Q: What does HSEsol give for chalcopyrite ZnGeAs2?
A: The average volume per atom is 22.1 Å³/atom.
Measurements on it find a volume of 22.40 Å³/atom (diffraction).

Task: estimate the r2SCAN meta-GGA result for MnRuP [#189].
Answer: average volume per atom 13.4 Å³/atom

Q: What does r2SCAN meta-GGA give for Pt3In2As [Cmcm]?
A: The average volume per atom is 19.1 Å³/atom.

Task: estimate the HSEsol result for omega-Nb [#191] (+1.5% uniaxial strain along [1-100]).
Answer: average volume per atom 17.9 Å³/atom
In experiments on unstrained Nb (Im-3m), the volume is 17.98 Å³/atom (diffraction).

Task: estimate the r2SCAN meta-GGA result for Na2Sn2Se5 [#61].
Answer: average volume per atom 28.9 Å³/atom

Q: What does DFT (PBEsol) give for In3GaNAs3 [#160]?
A: The average volume per atom is 23.9 Å³/atom.

Task: estimate the PET-OMat-S (machine-learned potential) result for VNbO4 [#88].
Answer: average volume per atom 10.6 Å³/atom

Task: estimate the r2SCAN meta-GGA result for CaZrSiO5 [C2/c].
Answer: average volume per atom 12.8 Å³/atom

Q: What does HSE06 hybrid DFT give for Pb2CdSSe2 [Imm2]?
A: The average volume per atom is 26.3 Å³/atom.

Task: estimate the DFT (PBEsol) result for Nb2V2PdIn [#35] (-1.6% uniaxial strain along [010]).
Answer: average volume per atom 15.8 Å³/atom

Q: What does r2SCAN meta-GGA give for Ca2La3Ru [#71]?
A: The average volume per atom is 38.1 Å³/atom.

Task: estimate the r2SCAN meta-GGA result for SrCaPtCuAl4 [P1].
Answer: average volume per atom 20.9 Å³/atom

Task: estimate the r2SCAN meta-GGA result for BaLa2Cu2O7 [#139].
Answer: average volume per atom 13.0 Å³/atom

Task: estimate the r2SCAN meta-GGA result for Pd5GeSi4 [P4/mmm].
Answer: average volume per atom 14.5 Å³/atom

Q: What does r2SCAN meta-GGA give for LiTaRuGe [#216]?
A: The average volume per atom is 14.1 Å³/atom.

Task: estimate the r2SCAN meta-GGA result for TlFeVSe3 [#11].
Answer: average volume per atom 23.5 Å³/atom

Q: What does r2SCAN+rVV10 give for WReS2Se2 [#187]?
A: The average volume per atom is 19.6 Å³/atom.

Task: estimate the HSE06 hybrid DFT result for BeZnSe2 [Cm].
Answer: average volume per atom 20.0 Å³/atom

Q: What does r2SCAN+rVV10 give for Sr2YTaO6 [#14]?
A: The average volume per atom is 14.0 Å³/atom.
Experiment gives Sr2YTaO6 (P21/c) a volume of 14.04 Å³/atom (293 K, diffraction).

Q: What does optPBE-vdW give for CaMg2Pd3 [#123]?
A: The average volume per atom is 18.1 Å³/atom.

Task: estimate the DFT-LDA result for Hf4GaGeSi2 [#187].
Answer: average volume per atom 18.8 Å³/atom

Q: What does r2SCAN+D3(BJ) give for InGa7Se7S [#156] (at 4.5 GPa)?
A: The average volume per atom is 22.3 Å³/atom.

Q: What does r2SCAN meta-GGA give for LaRhIn2 [#63]?
A: The average volume per atom is 23.2 Å³/atom.
Experiment gives it a volume of 22.85 Å³/atom (diffraction).

Task: estimate the DFT (PBEsol) result for YPd2P2 [#129].
Answer: average volume per atom 16.6 Å³/atom